First-principles data

Task: estimate the DFT-r2SCAN result for Y6GaAs2Se3 (C2/m).
Answer: states at the Fermi level per eV per atom of its element (Y 4d) 0.40, states at the Fermi level per eV per atom of its element (Ga 4s) 0.002, states at the Fermi level per eV per atom of its element (Ga 4p) 0.36, states at the Fermi level per eV per atom of its element (As 4s) 0.002, states at the Fermi level per eV per atom of its element (As 4p) 0.058 and states at the Fermi level per eV per atom of its element (Se 4p) 0.051

Q: What does GW (G0W0 from r2SCAN) give for RuPS (P21/c)?
A: The calculated least direct gap is 1.44 eV, the quasiparticle weight at valence top is 0.76, the quasiparticle weight at conduction bottom is 0.75, the calculated band gap with spin-orbit coupling is 1.03 eV and the calculated least direct gap with spin-orbit coupling is 1.43 eV.

Task: estimate the DFT-HSE06 result for Tl2CdGeSe4 (I-42m).
Answer: calculated least direct gap 1.12 eV, calculated band gap with spin-orbit coupling 0.90 eV and calculated least direct gap with spin-orbit coupling 0.90 eV
Experimentally, it has a band gap of 1.71 eV (tetragonal).

Q: What does DFT-r2SCAN give for Rb3Ta(O2)4 (rubidium tetraperoxotantalate) (I-42m)?
A: The volume is 16.7 Å³/atom.
Experiment gives it a volume of 16.76 Å³/atom (diffraction).

Q: What does DFT-r2SCAN give for Mg2TaIr3 (Cmmm)?
A: The field gradient Vzz (Ta) is -0.72 ×10²¹ V/m², the quadrupole coupling size (Ta) is 54.9 MHz and the highest NQR line (Ta) is 11.7 MHz.

Task: estimate the r2SCAN shifted to the HSE06 gap result for SrCa3La2Sb2O12 (P1).
Answer: refractive index at long wavelengths 1.90, electronic permittivity 3.59, refractive index at 589 nm 1.92, birefringence at long wavelengths 0.024, birefringence at 589 nm 0.025 and Abbe number 46

Q: What does DFT-r2SCAN give for Cu3InO6 (Cmmm)?
A: The mean phonon frequency is 365 cm-1, the Debye temperature of the mean phonon frequency is 701 K, the widest phonon gap is 0 cm-1, the zero point energy is 67.9 meV/atom and the isochoric specific heat at 298 K is 0.472 J/(g K).

Task: estimate the DFT-r2SCAN result for LiAlB2O5 (C2/c).
Answer: isochoric specific heat at 298 K 0.955 J/(g K)

Task: estimate the r2SCAN+rVV10 result for tetragonal ZnGeP2(110) covered by tetragonal HgCdTe2(100) [zincblende (110)].
Answer: work of separation 0.61 J/m², shortest distance across 2.41 Å and interface dipole -0.39 eV

Q: What does PBE0 give for interstitial O in monoclinic ZrO2 (P21/c)?
A: The transition level above valence band (+2/0) is 1.35 eV and the transition level above valence band (0/-2) is 2.86 eV.

Task: estimate the r2SCAN+U+rVV10 shifted to the HSE06 gap result for Ni(H2PO4)2·2H2O (P21/c).
Answer: refractive index at 589 nm (perpendicular to the bc plane) 1.57, refractive index at 589 nm (along b) 1.60 and refractive index at 589 nm (along c) 1.61

Task: estimate the DFT-r2SCAN result for Cs3OsH7 (Fmm2).
Answer: electron density of states mass 0.79 m_e, effective density of conduction states at 300 K 1.8e+19 per cm³, distance to the next conduction band 0.22 eV, hole mass 13 m_e, hole density of states mass 16 m_e and effective density of valence states at 300 K 1.6e+21 per cm³

Task: estimate the DFT-r2SCAN result for FeIr4Al3 (P4/mmm).
Answer: volume 13.5 Å³/atom

Task: estimate the DFT-r2SCAN result for VMnRuZn (F-43m).
Answer: electrons per atom (filled shells, V 3d) 3.9, band centre from the Fermi level (filled shells, V 3d) -2.40 eV, electrons per atom (filled shells, Mn 3d) 5.7, band centre from the Fermi level (filled shells, Mn 3d) -3.04 eV, electrons per atom (filled shells, Ru 4d) 7.6 and band centre from the Fermi level (filled shells, Ru 4d) -2.83 eV

Q: What does DFT-r2SCAN give for LuB12H12 (C2/c)?
A: The mean Bader charge (Lu) is 1.66 e, the mean Bader charge (B) is 0.49 e and the mean Bader charge (H) is -0.63 e.

Task: estimate the DFT-HSE06 result for Pt3B8S14 (P-3).
Answer: calculated band gap 1.86 eV